Computed values

Tl3YAc2S6 (space group C2/m) | r2SCAN+rVV10 | calculated minimum direct band gap with spin-orbit coupling: 2.23 eV
CaZrO3 (calcium zirconium oxide) (space group R3c) | rigid-ion Morse (force field) | softest optical mode frequency at q = 0 (negative if unstable): 157.7 cm⁻¹
CaAl2Ge2 (space group P-3m1) | r2SCAN | volume per atom: 21.5 A^3/atom; vs lab value: volume 21.68 Å³/atom (293 K, diffraction)
Sr2P2S6 (space group P21/c), Sr 3d core level, reference: strontium, in space group 225 | r2SCAN | core-level binding energy referenced to the VBM: 132.68 eV | core-level ΔEb: -1.52 eV | initial-state BE shift: -2.89 eV | relaxation contribution to the binding energy shift: 1.37 eV
ordered Li3As0.5P0.5 (space group P-6m2) | r2SCAN | me*: 0.31 m_0
Cu5ZnGa2 (space group P4/mmm) | r2SCAN | volume-specific absorption cross-section σ_abs/V of a small sphere in H₂O (400–700 nm): 20 μm²/μm³ | volume-specific absorption cross-section σ_abs/V of a small sphere in H₂O (700–1350 nm): 1.4 μm²/μm³
L-SbOF (space group Pnma) | r2SCAN+rVV10 | b-axis hole mass mh,b: 0.70 m_0 | hole effective mass along the c axis: 0.86 m_0 | effective hole mass parallel to a: 5.7 m_0
Ca3Al2As4 (space group Pnnm) | r2SCAN | elastic constant C11: 52.5 GPa | elastic constant C12: 35.8 GPa | elastic constant C13: 31.9 GPa | elastic constant C22: 113 GPa | elastic constant C23: 34.7 GPa | elastic constant C33: 125 GPa
MoSi2-type Ti2Pd (space group I4/mmm) | LDA | softest optical mode frequency at q = 0 (negative if unstable): 160.4 cm⁻¹
ordered CdS0.5Te0.5 (space group Pmn21) | r2SCAN | volume per atom: 29.9 A^3/atom
CuMnSbS4 (space group Imma), calculated at 300 K | r2SCAN | frequency below which phonons contribute 50% of κL: 40 cm⁻¹ | frequency below which phonons contribute 90% of κL: 91 cm⁻¹
NbCrP (space group P-62m) | r2SCAN | elastic constant C11: 345 GPa | elastic constant C12: 108 GPa | elastic constant C13: 136 GPa | elastic constant C33: 287 GPa | elastic constant C44: 150 GPa